Calculated properties

At the a learned potential, quasi-harmonic to first order, on a structure that the potential relaxed and DFT didn't level, hexagonal YMnO₃ (P6₃cm, #185) shows a direction-averaged linear CTE at room temperature (MLIP) of 7.8 10⁻⁶/K, an average linear CTE (300–1000 K, MLIP) of 9.2 10⁻⁶/K, a mean Grüneisen constant at room temperature using a machine-learned force field of 1.48, a thermal pressure coefficient at room temperature from a machine-learning potential of 3.86 MPa/K, a lattice thermal expansion coefficient (1/a)(da/dT) at room temperature with an ML potential of 11.3 10⁻⁶/K and a linear thermal expansion coefficient along the b axis at room temperature from a machine-learned potential of 11.3 10⁻⁶/K.

According to DFT-r2SCAN, monoclinic BiAsO₃ (P2₁/c, #14) has a r2SCAN high-frequency relative permittivity of 5.02.

At the DFT-r2SCAN level, orthorhombic MgCdPtO₄ (Imma, #74) shows a calculated direct band gap with SOC of 1.39 eV.

According to SevenNet-0 (machine-learned potential), rhombohedral SrRhBr₆ (R3̄m, #166) has a bulk modulus B of 13 GPa.

At the DFT-r2SCAN level, hexagonal PtNi₇ (P6̄m2, #187) shows a N(E) within ~0.2 eV of EF of 1.489 states/eV per atom, a spin polarization near EF of -79.69 % and a highest spin moment of any atom of 0.769 μB.

According to r²SCAN+rVV10, monoclinic CsKGeS₃ (C2/m, #12) has a formation energy relative to the convex hull of 0.0 meV/atom, a cohesive energy per atom of 3.64 eV per atom and a density ρ of 3.12 g/cm3.

At the DFT-r2SCAN level, monoclinic Ba₂PaPuO₆ (P2₁/c, #14) shows a net magnetization of 0.34 T.

At the DFT-r2SCAN level, triclinic Ag₁₃In₂ (P1̄, #2) shows a density of states at the Fermi energy of 0.27 per eV per atom.

At the DFT-r2SCAN level, tetragonal NdCuOTe (P4/nmm, #129) shows a highest infrared-active longitudinal optical mode frequency of 523 cm^-1.

At the r²SCAN+rVV10 with HSE06 band edges level, the MoB (001) [I4₁/amd]/MgTa₂O₆ (100) [P4₂/mnm] interface (remark: this method failed a lab check: a barrier's change between two metals on one substrate) shows an n-type SBH of 0.92 eV and a p-type SBH of 3.52 eV.

At the DFT-r2SCAN level, rhombohedral Mg₄RhPt₂ (R3̄m, #166) shows a bare conduction-electron plasma energy Ep of 4.51 eV, a lowest of the three principal unscreened plasma energies of 4.43 eV, a lowest plasmon energy of 7.03 eV, a −Re(ε)/Im(ε) at a wavelength of 633 nm of 0.51, a solar absorptance αs (opaque) of 33 % and a visible transmittance T_vis at a film thickness of 10 nm of 29 %.

At the r²SCAN+rVV10 level, amorphous silicon zinc oxide (Zn/(Si+Zn) = 0.32) (remark: a learned potential made the glass) shows a density ρ of 2.963 g/cm3, a Young's modulus (Y) of 62.047 GPa, an avg. CN of cations of 3.964, a mean bond distance of 1.730 Å and a formation energy per atom (E_form) of -2.610 eV per atom.

At the DFT-r2SCAN level, trigonal SrRhTeO₆ (P3̄1c, #163) shows an effective valence band density of states (300 K) of 1.5e+20 per cm³, an energy separation to the next valence band of the same spin of 0.00 eV and a magnitude of the VBM offset between spin channels of 0.23 eV.

According to r²SCAN+rVV10, tetragonal ordered AgIn₀.₅Al₀.₅Te₂ (I4̄, #82) has a pressure dependence ∂νi/∂P of the highest-frequency vibration of 8.6 cm-1/GPa, a −d ln ω_max/d ln V of 1.33, a minimum mode Grüneisen parameter for frequencies at or above 50 cm-1 of -0.8 and a K0 of 47 GPa.

According to DFT-r2SCAN, rhombohedral Sn₃W(PO₄)₆ (R3, #146) (remark: signs depend on the cell's orientation) has a d11 coefficient of -0.2 pC/N, a d14 coefficient of -2.0 pC/N, a d15 coefficient of 4.1 pC/N, a d22 coefficient of 0.7 pC/N, a d31 coefficient of 0.5 pC/N and a d33 coefficient of -0.5 pC/N.

According to r²SCAN+rVV10, Ba3NpS6 (R-3c) has an average net Bader charge per Ba atom of 1.50 e, an average net Bader charge per Np atom of 2.00 e and an average net Bader charge per S atom of -1.08 e.

According to HSE06+SOC, electrons in trigonal AgInP₂Se₆ (P3̄1c, #163) has a (S²σ/τ)_max at room temperature of 1.9 ×10¹⁰ W/(m K² s), a (S²σ/τ)_max at T = 600 K of 6.2 ×10¹⁰ W/(m K² s) and a (S²σ/τ)_max at T = 900 K of 12 ×10¹⁰ W/(m K² s).

At the DFT-r2SCAN level, rhombohedral LaAu₄Zn₂Al (R3̄m, #166) shows a spectral extent of optical hyperbolicity of 0.00 eV and an average interband contribution to Im(ε) in the 800–2500 nm range of 44.

According to r²SCAN+U, rhombohedral Ni₃Cr₂Sb(PO₄)₆ (R3, #146) has a Ni 3d orbital occupancy per atom of 8.1, a centroid of the occupied Ni 3d PDOS (EF = 0) of -2.43 eV, a Cr 3d orbital occupancy per atom of 4.0, a centroid of the occupied Cr 3d PDOS (EF = 0) of -2.96 eV, a Sb 5s orbital occupancy per atom of 0.7 and a centroid of the occupied Sb 5s PDOS (EF = 0) of -10.75 eV.

At the DFT-r2SCAN level, tetragonal K₂BaPa₂O₇ (I4/mmm, #139) shows a formation energy relative to the convex hull of 0.0 meV/atom, a cohesive energy per atom of 6.33 eV per atom, a density ρ of 6.02 g/cm3 and an E_form (SOC) of -3.311 eV per atom.

According to DFT-r2SCAN, cubic ordered Ba₀.₂₅Sr₀.₇₅O (Pm3̄m, #221) has a Pugh's ductility index (B/G) of 1.70, a longitudinal sound velocity of 5.45 km s⁻¹, a vt of 3.13 km s⁻¹, an average speed of sound of 3.48 km s⁻¹, a θ_Debye of 393 K and a minimum lattice thermal conductivity κ_min of 0.94 W m⁻¹ K⁻¹.

According to r²SCAN+rVV10, pyrite CuS₂ has a λ at the reflectance dip of 610 nm and a reflectance R(λ_dip) of 5 %.

At the DFT-r2SCAN level, LiCrGe2O6 (P21/c) shows an elastic constant C33 of 178 GPa, an elastic constant C44 of 63.9 GPa and an elastic constant C66 of 73.2 GPa.

In the lab, C2H2CaO4 (P43212) shows a volume of 11.85 Å³/atom (100 K, diffraction). At the r²SCAN+rVV10 level, C2H2CaO4 (P43212) shows an average volume per atom of 11.4 Å3/atom.